r²SCAN+rVV10 and r²SCAN gives SrCaTeSe [R3m] an elastic constant (C11) of 79.2 GPa, an elastic constant (C12) of 22.7 GPa, an elastic constant (C13) of 29.6 GPa, an elastic constant (C33) of 73.5 GPa, an elastic constant (C44) of 36.7 GPa and an elastic constant (C14) of 9.8 GPa. r²SCAN predicts that Pt$_4$Pd$_3$V [C2/m] has an elastic constant (C11) of 332 GPa, an elastic constant (C12) of 189 GPa, an elastic constant (C13) of 157 GPa, an elastic constant (C22) of 302 GPa, an elastic constant (C23) of 204 GPa and an elastic constant (C33) of 331 GPa. r²SCAN gives Rh$_2$Ni$_2$Hf$_3$As$_4$ [Pm] an elastic constant (C46) of 3.8 GPa. r²SCAN predicts that IrRhWNb [I$\bar{4}$m2] has an elastic constant (C11) of 392 GPa, an elastic constant (C12) of 283 GPa, an elastic constant (C13) of 201 GPa, an elastic constant (C33) of 505 GPa, an elastic constant (C44) of 166 GPa and an elastic constant (C66) of 213 GPa. r²SCAN predicts that Ga$_8$Y$_3$ [C2/m] has an elastic constant (C46) of -10.5 GPa. r²SCAN predicts that AuMg$_4$ [I4/m] (remark: elastically unstable) has an elastic constant (C11) of 64.6 GPa, an elastic constant (C12) of 24.3 GPa, an elastic constant (C13) of 50.6 GPa, an elastic constant (C33) of 73.2 GPa, an elastic constant (C44) of 45.2 GPa and an elastic constant (C66) of 19.9 GPa. r²SCAN+rVV10 gives C$_5$H$_9$LuN$_2$O$_8$ [C222$_1$] an elastic constant (C11) of 77.4 GPa, an elastic constant (C12) of 37.6 GPa, an elastic constant (C13) of 33.1 GPa, an elastic constant (C22) of 97.4 GPa, an elastic constant (C23) of 51.0 GPa and an elastic constant (C33) of 51.5 GPa. r²SCAN gives Ba [Im-3m] an elastic constant (C11) of 12.7 GPa, an elastic constant (C12) of 6.4 GPa and an elastic constant (C44) of 9.0 GPa. In the lab, Ba (Im-3m) shows a C11 of 12.6 GPa (single crystal), a C12 of 8 GPa (single crystal) and a C44 of 9.5 GPa (300 K, inelastic neutron scattering). r²SCAN+rVV10 predicts that SnCdSbP [I2$_1$2$_1$2$_1$] has an elastic constant (C11) of 70.1 GPa, an elastic constant (C12) of 42.8 GPa, an elastic constant (C13) of 42.4 GPa, an elastic constant (C22) of 76.9 GPa, an elastic constant (C23) of 43.9 GPa and an elastic constant (C33) of 74.4 GPa. r²SCAN gives Mg2MnPd4Sb [R-3m] an elastic constant (C11) of 190 GPa, an elastic constant (C12) of 87.1 GPa, an elastic constant (C13) of 82.0 GPa, an elastic constant (C33) of 193 GPa, an elastic constant (C44) of 34.3 GPa and an elastic constant (C14) of -24.5 GPa. r²SCAN gives Sc$_4$C$_2$P [Cmcm] an elastic constant (C11) of 264 GPa, an elastic constant (C12) of 68.9 GPa, an elastic constant (C13) of 65.5 GPa, an elastic constant (C22) of 210 GPa, an elastic constant (C23) of 85.7 GPa and an elastic constant (C33) of 221 GPa. r²SCAN predicts that Ti2Fe2CoRhAl2 [P-4m2] has an elastic constant (C11) of 397 GPa, an elastic constant (C12) of 114 GPa, an elastic constant (C13) of 115 GPa, an elastic constant (C33) of 400 GPa, an elastic constant (C44) of 142 GPa and an elastic constant (C66) of 142 GPa.